[r2SCAN+rVV10] Ba5Ru2O9I2 (R3m): average volume per atom = 22.0 Å3/atom
[MACE-MPA-0 (machine-learned potential)] potassium lanthanum hafnium oxide (KLaHf2O6) (Amm2), started as Cm: average volume per atom = 14.1 Å3/atom
[DFT-r2SCAN] intermetallic Fe13Ga3 (Amm2): average volume per atom = 12.1 Å3/atom
[r2SCAN+rVV10] Ni2VSe4 (P-42m): average volume per atom = 22.4 Å3/atom
[r2SCAN+U] iron titanium oxide (FeTiO3) (Cmcm): average volume per atom = 14.8 Å3/atom; vs measured: FeTiO3 (R-3): volume = 10.53 Å³/atom (diffraction)
[DFT (LDA)] Zn3STe2 (Imm2): average volume per atom = 24.2 Å3/atom
[DFT-r2SCAN] delafossite ScCuO2 (R-3m): average volume per atom = 12.7 Å3/atom; vs measured: volume = 12.75 Å³/atom (diffraction)
[r2SCAN+rVV10] C17H12N2O (P-1): average volume per atom = 9.7 Å3/atom
[DFT-r2SCAN] MnCo3NiAl4 (Cmmm): average volume per atom = 11.8 Å3/atom
[DFT-r2SCAN] Hf2CrPd (P4/mmm): average volume per atom = 17.4 Å3/atom
[DFT-r2SCAN] Ba2CoB2O6 (R-3m), +3.6% biaxial strain in the (0001) plane: average volume per atom = 12.9 Å3/atom
[DFT-r2SCAN] Sr3Ta2O8 (C2/c): average volume per atom = 15.3 Å3/atom